Computed values

C₇H₃BrFNO₃ (space group P2₁) / HSE / calculated bandgap energy: 3.55 eV
LiBiO2 (space group P4/nmm) / HSE / calculated bandgap energy: 1.67 eV
Li4SnGeO6 (space group C2) / r²SCAN shifted to the HSE06 gap / static refractive index n(0): 1.80 / high-frequency relative permittivity: 3.23 / index of refraction at 589 nm: 1.82 / long-wavelength birefringence: 0.043 / refractive-index anisotropy at 589 nm: 0.046 / Abbe number (νd): 53
Fe₄V (space group I4/m) / r²SCAN / μ0M: 1.55 T / DOS spin polarization at EF: 9 %
C40 NbSi₂ (space group P6₂22) / r²SCAN (remark: metallic, and in good metals electrons carry most of the heat) / Wiedemann–Franz electronic thermal conductivity at 300 K: 24 W/(m K) / B/G ratio: 1.21 / longitudinal sound velocity: 8.25 km/s / transverse acoustic velocity: 5.17 km/s / average sound velocity: 5.69 km/s / Debye temperature θD: 694 K / κph,min: 1.7 W/(m K); vs experiment: Debye temperature = 579 K (calorimetric, low-temperature specific heat)
SnP3 (space group R-3m) / r²SCAN / Sn-5s N(EF) per eV per Sn atom: 0.15 / Sn-5p N(EF) per eV per Sn atom: 0.18 / P-3p N(EF) per eV per P atom: 0.14
YScPt2Ga2 (space group P-3m1) / r²SCAN / λ: 0.59 / partial λ of the lowest three phonon branches relative to λ_tot: 52 % / Tc: 1.2 K / superconducting critical temperature Tc (anisotropic calculation): 1.3 K / Tc (McMillan): 1.4 K / Allen-Dynes superconducting critical temperature: 1.5 K
Sc3Hf2Pt2Cu3Sn5 (space group C2) / r²SCAN / cell volume per atom: 20.5 Å3/atom